DFT results

When MgFe3O(PO4)3 in P21/m is calculated with r2SCAN+U, the hole mass (along b) is 1.0 m_e and the hole mass (along a) is 5.8 m_e.

We ran DFT-r2SCAN on Sn$_{2}$(PO$_{4}$)$_{2}$(SO$_{4}$) in Cc, monoclinic and found that its hole mass (at 20° from a) is 3.2 m_e, its hole mass (along b) is 3.2 m_e and its hole mass (at 20° from the normal to the ab plane) is 14 m_e.

When MoSe2 in P-6m2 is calculated with r2SCAN+rVV10, the hole mass (in the ab plane) is 1.5 m_e and the hole mass (along c) is 0.89 m_e. As measured, MoSe2 (P63/mmc) has a hole mass of 0.6 m_e (monolayer, 80 K, micro-ARPES). As measured, MoSe2 (phase not stated) has a hole mass of 0.67 m_e (monolayer, spin-resolved, lighter of two spin-split valence bands).

We ran r2SCAN+rVV10 on rubidium germanium tribromide in Pna2$_{1}$, orthorhombic and found that its hole mass (along c) is 0.30 m_e, its hole mass (along a) is 0.36 m_e and its hole mass (along b) is 0.39 m_e.

We ran r2SCAN+rVV10 on HgCdTe$_{2}$ in Cm, monoclinic and found that its hole mass (along b) is 0.67 m_e, its hole mass (at 2° from c) is 0.70 m_e and its hole mass (at 2° from the normal to the bc plane) is 1.0 m_e.

We ran DFT-r2SCAN on Eu$_{3}$Y(PO$_{4}$)$_{4}$ in Cm, monoclinic and found that its hole mass (at 6° from [10−1]) is 18 m_e and its hole mass (at 6° from [101]) is 38 m_e.

When Mg$_{3}$Hf$_{2}$ZrN$_{6}$ in C2/m, monoclinic is calculated with DFT-r2SCAN, the hole mass (along b) is 0.80 m_e, the hole mass (along a) is 0.81 m_e and the hole mass (normal to the ab plane) is 0.95 m_e.

We ran DFT-r2SCAN on Cm$_{2}$WN$_{4}$ in Fddd, orthorhombic and found that its hole mass (along c) is 1.0 m_e, its hole mass (along a) is 1.9 m_e and its hole mass (along b) is 6.0 m_e.

When Ce$_{2}$MnO$_{2}$S$_{2}$ in C2/m, monoclinic is calculated with DFT-r2SCAN, the hole mass (at 19° from [101]) is 20 m_e.

We ran DFT-r2SCAN on Bi$_{3}$AsO$_{7}$ in C222$_{1}$, orthorhombic and found that its hole mass (along a) is 1.1 m_e, its hole mass (along b) is 1.2 m_e and its hole mass (along c) is 5.0 m_e.

When Rb$_{2}$HfO$_{3}$ in Cmcm, orthorhombic is calculated with DFT-r2SCAN, the hole mass (along c) is 1.4 m_e and the hole mass (along b) is 1.8 m_e.

When Eu$_{2}$Mn(BO$_{3}$)$_{2}$ in C2/m, monoclinic is calculated with r2SCAN+U, the hole mass (along a) is 6.2 m_e and the hole mass (along b) is 12 m_e.

We ran DFT-r2SCAN on PrRhO$_{3}$ in Pnma, orthorhombic and found that its hole mass (along b) is 1.3 m_e, its hole mass (along a) is 2.8 m_e and its hole mass (along c) is 2.8 m_e.

We ran r2SCAN+rVV10 on Cs$_{2}$PuI$_{4}$Br$_{2}$ in C2/m, monoclinic and found that its hole mass (along b) is 1.1 m_e, its hole mass (at 17° from c) is 6.0 m_e and its hole mass (at 17° from the normal to the bc plane) is 22 m_e.

We ran r2SCAN+U+rVV10 on Mn$_{3}$SBr$_{7}$ in P3, trigonal and found that its hole mass (in the ab plane) is 1.3 m_e and its hole mass (along c) is 3.3 m_e.

When K3TlSc2O6 in C2/m is calculated with DFT-r2SCAN, the hole mass (at 17° from a) is 2.5 m_e, the hole mass (along b) is 3.1 m_e and the hole mass (at 17° from the normal to the ab plane) is 12 m_e.

We ran r2SCAN+U on Li$_{2}$VO$_{2}$F$_{2}$ in Cm, monoclinic and found that its hole mass (along b) is 3.8 m_e, its hole mass (at 2° from the normal to the bc plane) is 13 m_e and its hole mass (at 2° from c) is 28 m_e.

When KAs$_{4}$O$_{6}$At in P6/mmm, hexagonal is calculated with r2SCAN+rVV10, the hole mass (in the ab plane) is 0.62 m_e and the hole mass (along c) is 3.4 m_e.

We ran r2SCAN+U on Ba$_{4}$Cr$_{2}$WMoO$_{12}$ in R$\bar{3}$m, rhombohedral and found that its hole mass (in the ab plane) is 1.6 m_e.

When YSnF$_{7}$ in P2$_{1}$, monoclinic is calculated with DFT-r2SCAN, the hole mass (along b) is 6.8 m_e.

When RbFeInF$_{6}$ in C2, monoclinic is calculated with r2SCAN+U, the hole mass (along a) is 50 m_e.

When Li4ZrS4 in C2/m is calculated with DFT-r2SCAN, the hole mass (along b) is 0.30 m_e, the hole mass (normal to the ab plane) is 1.5 m_e and the hole mass (along a) is 3.2 m_e.

When Ce$_{5}$C$_{2}$Br$_{9}$ in Pnma, orthorhombic is calculated with r2SCAN+U, the hole mass (along a) is 4.1 m_e, the hole mass (along c) is 5.0 m_e and the hole mass (along b) is 8.4 m_e.

When NaCa2AcS4 in P2/m is calculated with r2SCAN+rVV10, the hole mass (at 12° from [101]) is 0.71 m_e, the hole mass (at 11° from [10−1]) is 2.0 m_e and the hole mass (along b) is 3.3 m_e.

We ran r2SCAN+rVV10 on Rb$_{3}$NdHo$_{2}$Te$_{6}$ in C2/m, monoclinic and found that its hole mass (along a) is 0.38 m_e, its hole mass (along b) is 0.38 m_e and its hole mass (normal to the ab plane) is 2.5 m_e.

When stannic sulfate in P2$_{1}$/c, monoclinic is calculated with DFT-r2SCAN, the hole mass (at 9° from the normal to the bc plane) is 14 m_e and the hole mass (along b) is 24 m_e.

We ran r2SCAN+rVV10 on orthorhombic SiP2 in Pbam and found that its hole mass (along a) is 0.71 m_e, its hole mass (along b) is 1.1 m_e and its hole mass (along c) is 1.3 m_e.

When CuSbOSe in Pmc21 is calculated with DFT-r2SCAN, the hole mass (along c) is 1.2 m_e, the hole mass (along a) is 1.6 m_e and the hole mass (along b) is 2.1 m_e.

When Y$_{2}$HgOsO$_{8}$ in Cmmm, orthorhombic is calculated with DFT-r2SCAN, the hole mass (along c) is 0.18 m_e, the hole mass (along a) is 1.5 m_e and the hole mass (along b) is 13 m_e.

When CsMg$_{3}$ZnP$_{3}$ in Pmm2, orthorhombic is calculated with DFT-r2SCAN, the hole mass (along a) is 1.3 m_e, the hole mass (along c) is 1.4 m_e and the hole mass (along b) is 2.1 m_e.

When Fr$_{3}$Na(O$_{2}$)$_{4}$ in I$\bar{4}$2m, tetragonal is calculated with DFT-r2SCAN, the hole mass (in the ab plane) is 47 m_e.

When Li$_{4}$Ti$_{3}$S$_{8}$ in R$\bar{3}$m, rhombohedral is calculated with DFT-r2SCAN, the hole mass (in the ab plane) is 0.32 m_e and the hole mass (along c) is 10 m_e.